Computed values

| Compound | Space group | Case | Theory | Remark | top zone-centre optical mode [1/cm] | lab value |
|---|---|---|---|---|---|---|
| InSb-I | - | - | GGA-PBEsol | without LO-TO splitting | 173 | highest zone-centre phonon 184.8 cm⁻¹ |
| ReP2 | P63/mmc | - | GGA-PBEsol | without LO-TO splitting | 423 | - |
| B2 AlCo | - | - | GGA-PBEsol | without LO-TO splitting | 340 | - |
| alpha-Zr | P63/mmc | - | GGA-PBEsol | without LO-TO splitting | 159 | - |
| L10 ZnPt | - | pressurized to 5 GPa | optB88-vdW | without LO-TO splitting | 204 | - |
| AcLi2RbF6 | P4/mmm | - | GGA-PBEsol | without LO-TO splitting | 439 | - |
| half-Heusler LiMgP | F-43m | - | r²SCAN | without LO-TO splitting | 351 | - |
| ordered Ga0.5Sc0.5N | R3m | - | CHGNet 0.3.0 (machine-learned potential) | without LO-TO splitting | 554 | - |
| AlGa2N3 | P3m1 | (0001) in-plane biaxial strain of +1% | GGA-PBEsol | without LO-TO splitting | 738 | - |
| PdLi | P-6m2 | - | GGA-PBEsol | without LO-TO splitting | 416 | - |
| SiO2 | I41/amd | - | GGA-PBEsol | without LO-TO splitting | 923 | SiO2 (P42/mnm): highest zone-centre phonon 966.2 cm⁻¹ (Raman) |
| rock-salt TaC | Fm-3m | pressurized to 15 GPa | PET-OMAD-S (machine-learned potential) | without LO-TO splitting | 611 | - |
| fluorite-type LuH2 | - | - | PET-OMAD-S (machine-learned potential) | without LO-TO splitting | 1192 | highest zone-centre phonon 1200 cm⁻¹ (powder, Raman spectroscopy) |
| γ-TiAl | P4/mmm | at 20 GPa | r²SCAN | without LO-TO splitting | 390 | - |
| PbMg2N2 | P-3m1 | - | r²SCAN | without LO-TO splitting | 476 | - |
| NiMo3 | Pm-3m | - | MACE-MPA-0 (machine-learned potential) | without LO-TO splitting | 203 | - |
| SnPdMgLi | F-43m | - | optB88-vdW | without LO-TO splitting | 354 | - |
| Si2GeSn | Pmm2 | - | rev-vdW-DF2 | without LO-TO splitting | 431 | - |
| WVSi | F-43m | - | GGA-PBEsol | without LO-TO splitting | 289 | - |
| half-Heusler NiScSb | F-43m | (111) in-plane biaxial strain of +0.5% | GGA-PBEsol | without LO-TO splitting | 246 | - |
| RbBr3 | I4/mcm | - | r²SCAN | without LO-TO splitting | 199 | - |
| TiUK2O6 | C2/m | - | r²SCAN | without LO-TO splitting | 840 | - |
| NbTa3 | P4/mmm | - | GGA-PBEsol | without LO-TO splitting | 195 | - |
| NbKB2O6 | Pna21 | - | r2SCAN+rVV10 | without LO-TO splitting | 1516 | - |
| B3N2P | I-4m2 | - | PET-OMAD-S (machine-learned potential) | without LO-TO splitting | 1013 | - |
| c-BAs | - | uniaxially strained by +1.2% along [111] | PBE+D3 | without LO-TO splitting | 691 | unstrained BAs (zinc blende, F-43m): highest zone-centre phonon 698 cm⁻¹ (single crystal, 294 K, Raman spectroscopy) |
| C | Fd-3m | uniaxially strained by +0.8% along [001] | GFN1-xTB (tight binding) | without LO-TO splitting | 1314 | unstrained C (diamond, Fd-3m): highest zone-centre phonon 1332 cm⁻¹ (single crystal, T2g, Raman) |
| Nb2TaC3 | P-3m1 | - | GGA-PBEsol | without LO-TO splitting | 663 | - |
| TiPbS3 | P4mm | - | GGA-PBEsol | without LO-TO splitting | 463 | - |
| zinc-blende AlAs | - | uniaxially strained by +4.5% along [001] | SevenNet-0 (machine-learned potential) | without LO-TO splitting | 285 | unstrained AlAs (zinc blende, F-43m): highest zone-centre phonon 363 cm⁻¹ (Raman) |
| orthorhombic FeSe2 | - | pressurized to 2 GPa | GGA-PBEsol | without LO-TO splitting | 335 | - |
| Al3CuAg | P3m1 | - | r²SCAN | without LO-TO splitting | 340 | - |